First-principles data

formula & space group & case & method & remark & result & experimental value \\
\hline
hexagonal Ta$_2$Co$_3$Si & #194 & - & r2SCAN & - & CIELAB lightness 78; CIE a* 2; CIELAB b* -3; C* 4 & - \\
monoclinic Sr$_2$Si$_2$Se$_5$ & #14 & - & r2SCAN+rVV10 shifted to the HSE06 gap & - & direct optical absorption onset E$_{onset}$ at 1 μm⁻¹ 3.04 eV; calculated onset–gap separation (E$_{onset}$ − E$_{gap}$) 0.20 eV; direct optical absorption onset E$_{onset}$ at 10 μm⁻¹ 3.45 eV; α at 589 nm (direct transitions only) 0.00 per μm; maximum theoretical PV efficiency for a 0.5-micrometer-thick absorber (direct absorption only) 3.7 % & - \\
monoclinic Ni$_3$RhSi$_4$ & #6 & - & r2SCAN & - & G 84.8 GPa; E 221 GPa; negative ratio of transverse to axial strain 0.30; mass per unit volume 6.52 g/cm³; modulus of hydrostatic compression 188 GPa; A^U 2.7 & - \\
orthorhombic ReCoB & #62 & - & r2SCAN & - & average volume per atom 9.8 Å³/atom & volume = 9.94 Å³/atom (diffraction) \\
Fe3C-type Pd$_3$Si & - & electron transport & r2SCAN with spin–orbit coupling & The undoped crystal's own electrons and holes change the coefficient by 10 μV/K or more up to 10²¹ per cm³ at 300 K, up to 10²¹ at 600 K and up to 10²¹ at 900 K, and the second set's often at heavier doping and lower temperature too. Those values, of which some even have their sign reversed, hang on the overlap, and on giving electrons and holes the same relaxation time & Seebeck coefficient S at T = 300 K and doping concentration 1e+18 cm⁻³ -7 μV/K; Seebeck coefficient S at T = 300 K and doping concentration 1e+19 cm⁻³ -7 μV/K; Seebeck coefficient S at T = 300 K and doping concentration 1e+20 cm⁻³ -7 μV/K; Seebeck coefficient S at T = 300 K and doping concentration 1e+21 cm⁻³ -3 μV/K & - \\
tetragonal Ca$_2$Sc$_2$Bi$_2$S & #139 & - & r2SCAN+rVV10 & - & local magnetic moment on Ca 0.04 μ_B; local magnetic moment on Sc 0.23 μ_B & - \\
tetragonal Ta$_2$MnFe$_5$B$_2$ & #127 & - & r2SCAN & - & density of states at the Fermi energy 0.60 per eV per atom & - \\
α-Zn2P2O7 & C2/c & - & r2SCAN & - & C$_{11}$ 200 GPa; C$_{12}$ 82.8 GPa; C$_{13}$ 74.0 GPa; C$_{22}$ 222 GPa; C$_{23}$ 85.7 GPa; C$_{33}$ 150 GPa & - \\